Calculated properties

We ran r²SCAN+D4 on ZnGe15Si16S48 in P1 and found that its cell volume per atom is 23 A^3/atom.
We ran PET-OMat-S (machine-learned potential) on Cu2CdSnTe4 in I-42m and found that its cell volume per atom is 31 A^3/atom.
We ran r²SCAN+D3(BJ)-ATM on Au3 Ba1 O6 Sr2 in C2/m, monoclinic and found that its cell volume per atom is 21 A^3/atom.
We ran r²SCAN on Cu1 In1 Mg2 Se4 in I-42m, tetragonal and found that its cell volume per atom is 25 A^3/atom.
When Mo2 S8 Ta1 Ti1 in P-6m2, hexagonal (under uniaxial strain of -0.8% in the [1-100] direction) is calculated with rev-vdW-DF2, the cell volume per atom is 18 A^3/atom.
We ran r²SCAN+rVV10 on I1 Ta1 Te4 in P-1, triclinic and found that its cell volume per atom is 33 A^3/atom.
When C2N2S in Cmce is calculated with r²SCAN+D4, the cell volume per atom is 20 A^3/atom. As measured, C2N2S (Pbca) has a volume of 18.88 Å³/atom (diffraction).
When Fe3 O4 in Ama2, orthorhombic is calculated with r²SCAN+U, the cell volume per atom is 11 A^3/atom. Measurements on Fe3 O4 (Fd-3m) find a volume of 10.57 Å³/atom (diffraction).